According to r²SCAN+U, NaLaCo₂O₅ in P2₁2₁2₁ has a maximum local magnetic moment of 2.83 μ_B and a magnetization of 0.00 T.

According to r2SCAN meta-GGA, V₂NS in P6₃/mmc has a maximum local magnetic moment of 1.36 μ_B, a magnetization of 0.00 T, an abs(P(EF)) of 0.00 % and a FM stabilisation energy against the most favourable competing order of -128.9 meV per magnetic atom.

At the r2SCAN meta-GGA level, Fe₅Al₆ in I4/mmm shows a maximum local magnetic moment of 2.23 μ_B, a magnetization of 0.00 T, an abs(P(EF)) of 0.00 % and a FM stabilisation energy against the most favourable competing order of -61.7 meV per magnetic atom.

According to r2SCAN meta-GGA, Rb₅Mn₂O₈(O₂)₂ in C2/m (remark: the magnetic order is undecided) has a maximum local magnetic moment of 0.77 μ_B, a magnetization of 0.17 T, an abs(P(EF)) of 6 % and a FM stabilisation energy against the most favourable competing order of 4 meV per magnetic atom.

At the r2SCAN meta-GGA level, TiPtAl in P6₃/mmc shows a maximum local magnetic moment of 0.40 μ_B, a magnetization of 0.00 T, an abs(P(EF)) of 0.00 % and a FM stabilisation energy against the most favourable competing order of -5 meV per magnetic atom.

At the r2SCAN meta-GGA level, La2Ir2O7 in Cmc21 (remark: the magnetic order is undecided) shows a maximum local magnetic moment of 0.43 μ_B, a magnetization of 0.12 T, an abs(P(EF)) of 42 % and a FM stabilisation energy against the most favourable competing order of 1 meV per magnetic atom.

According to r²SCAN+U+rVV10, CrRuSbO₇ in P1̄ (remark: the magnetic order is undecided) has a maximum local magnetic moment of 2.43 μ_B, a magnetization of 0.00 T and an abs(P(EF)) of 1 %.

According to r2SCAN meta-GGA, ZrNb₃Fe₈ in P3̄m1 has a maximum local magnetic moment of 2.60 μ_B, a magnetization of 1.17 T, an abs(P(EF)) of 29 % and a FM stabilisation energy against the most favourable competing order of 9 meV per magnetic atom.

According to r²SCAN+U, BaGe2VO6 in C2/c has a maximum local magnetic moment of 2.26 μ_B, a magnetization of 0.00 T and a FM stabilisation energy against the most favourable competing order of -10 meV per magnetic atom.

At the r2SCAN meta-GGA level, MnCo₃Ni₃B₃ in P6₃mc shows a maximum local magnetic moment of 3.13 μ_B, a magnetization of 1.00 T, an abs(P(EF)) of 47 % and a FM stabilisation energy against the most favourable competing order of 37.7 meV per magnetic atom.

When CuFeS2 (I-42d) is measured, the ordered moment is 3.85 μB (for Fe). According to r2SCAN meta-GGA, CuFeS₂ in Pna2₁ has a maximum local magnetic moment of 3.35 μ_B, a magnetization of 0.00 T and a FM stabilisation energy against the most favourable competing order of -421 meV per magnetic atom.

At the r2SCAN meta-GGA level, NiAl₂ZrN₄ in Pc (remark: the magnetic order is undecided) shows a maximum local magnetic moment of 1.47 μ_B, a magnetization of 0.05 T and a FM stabilisation energy against the most favourable competing order of -144 meV per magnetic atom.

Experimentally, YCo2 (amorphous) has a saturation moment per atom of 1.07 μB (per Co atom, extrapolated to 0 K). At the r2SCAN meta-GGA level, cubic Laves phase YCo₂ shows a maximum local magnetic moment of 1.47 μ_B, a magnetization of 0.50 T, an abs(P(EF)) of 75 % and a FM stabilisation energy against the most favourable competing order of 35 meV per magnetic atom.

At the r²SCAN+U level, CaLaFeSnO₆ in P2₁ shows a maximum local magnetic moment of 3.97 μ_B, a magnetization of 0.00 T and a FM stabilisation energy against the most favourable competing order of -19 meV per magnetic atom.

At the r2SCAN meta-GGA level, Ni₃₀OsSi₉ in Cm shows a maximum local magnetic moment of 0.89 μ_B, a magnetization of 0.19 T and an abs(P(EF)) of 55 %.

At the r2SCAN meta-GGA level, ZrWN₂ in P4/mmm (remark: the magnetic order is undecided) shows a maximum local magnetic moment of 0.21 μ_B, a magnetization of 0.00 T, an abs(P(EF)) of 0.00 % and a FM stabilisation energy against the most favourable competing order of -1 meV per magnetic atom.

At the r2SCAN meta-GGA level, CaAg₃F₆ in Cmmm (remark: the magnetic order is undecided) shows a maximum local magnetic moment of 0.45 μ_B, a magnetization of 0.00 T and a FM stabilisation energy against the most favourable competing order of -1 meV per magnetic atom.

At the r²SCAN+U level, Nd₈NiGa₇O₂₄ in P1̄ (remark: 4f moments left out; the magnetic order is undecided) shows a maximum local magnetic moment of 1.04 μ_B, a magnetization of 0.03 T and a FM stabilisation energy against the most favourable competing order of 0.0 meV per magnetic atom.

According to r2SCAN meta-GGA, Cr₂Cu₅Ga₃ in Pmm2 has a maximum local magnetic moment of 3.22 μ_B, a magnetization of 0.00 T, an abs(P(EF)) of 0.00 % and a FM stabilisation energy against the most favourable competing order of -239 meV per magnetic atom.

According to r2SCAN meta-GGA, U₂PdGa₃ in Cm has a maximum local magnetic moment of 2.50 μ_B, a magnetization of 0.00 T, an abs(P(EF)) of 0.00 % and a FM stabilisation energy against the most favourable competing order of -24 meV per magnetic atom.

Experimentally, Mn2AlB2 (Cmmm) has an ordered moment of 0.71 μB (for Mn, 1.6 K, neutron powder diffraction). According to r2SCAN meta-GGA, MAB phase Mn2AlB2 in Cmmm has a maximum local magnetic moment of 2.39 μ_B, a magnetization of 0.00 T, an abs(P(EF)) of 0.00 % and a FM stabilisation energy against the most favourable competing order of -139.3 meV per magnetic atom.

According to r²SCAN+D4, Y3N2 in R-3m has a maximum local magnetic moment of 0.08 μ_B, a magnetization of 0.00 T and an abs(P(EF)) of 0.00 %.

At the r2SCAN meta-GGA level, NaTiHg in P4/nmm shows a maximum local magnetic moment of 1.29 μ_B, a magnetization of 0.00 T, an abs(P(EF)) of 0.00 % and a FM stabilisation energy against the most favourable competing order of -6 meV per magnetic atom.

According to r2SCAN meta-GGA, LaThCo₄ in Pmmm has a maximum local magnetic moment of 1.71 μ_B, a magnetization of 0.00 T, an abs(P(EF)) of 0.00 % and a FM stabilisation energy against the most favourable competing order of -37 meV per magnetic atom.